Calculated properties

PBEsol+D3(BJ) gives tetragonal AgGaTe2 (silver gallium telluride) (I-42d) a computed band gap of 0.38 eV. In experiments on it, the band gap is 1.32 eV (chalcopyrite, direct).
PBE0@PBE gives CsCl-type CsBr (Pm-3m) a computed band gap of 6.54 eV. Measurements on CsBr (Pm-3m) find a band gap of 7.3 eV.
DFT-HSE06 predicts that hexagonal diamond Si (P63/mmc) (+1.5% uniaxial strain along [11-20]) has a computed band gap of 0.76 eV. In the lab, unstrained Si (4-layer polytype, P63/mmc) shows a band gap of 1.2 eV (optical transmission).
r²SCAN+SOC gives zinc-blende gallium antimonide (F-43m) (under 1 GPa) a computed band gap of 0.30 eV. Experiment gives GaSb (zincblende, F-43m) at ambient pressure a band gap of 0.81 eV (4 K).
r²SCAN+D4 predicts that ClO2 (P-1) has a computed band gap of 0.41 eV.
DFT-r2SCAN predicts that monoclinic Cs2Ba2SnTe (P2_1/m) has a computed band gap of 0.63 eV.
DFT-HSE06 gives orthorhombic GaSnO(BO3) (Pbcn) a computed band gap of 2.47 eV.
DFT-HSE06 gives ZrGe2N4 (R-3m) a computed band gap of 2.42 eV.
DFT-r2SCAN predicts that hexagonal SrClF (strontium fluorochloride) (P-62m) has a computed band gap of 6.37 eV.
DFT-PBEsol predicts that tetragonal ordered Ga0.5Al0.5N (P4/mmm) (under 10 GPa) has a computed band gap of 1.29 eV.
r²SCAN+rVV10 predicts that monoclinic K2Ti6O13 (potassium hexatitanate) (Cm) has a computed band gap of 3.10 eV. When K2Ti6O13 (C2/m) is measured, the band gap is 3.5 eV (powder).
DFT-PBEsol predicts that hexagonal lanthanum oxysulfide (P-3m1) has a computed band gap of 2.97 eV.
evGW0 predicts that orthorhombic Mg2(PO4)(OH) (magnesium hydroxyphosphate) (Pnma) has a computed band gap of 9.20 eV.
r²SCAN+D4 gives rhombohedral AgIF2 (R-3m) a computed band gap of 0.23 eV.
DFT-HSE06 gives trigonal Li4CaSn4Te7 (P3m1) a computed band gap of 0.72 eV.
DFT-r2SCAN predicts that orthorhombic ordered Fe2Ga0.75Al0.25 (Imm2) has a computed band gap of 0.00 eV.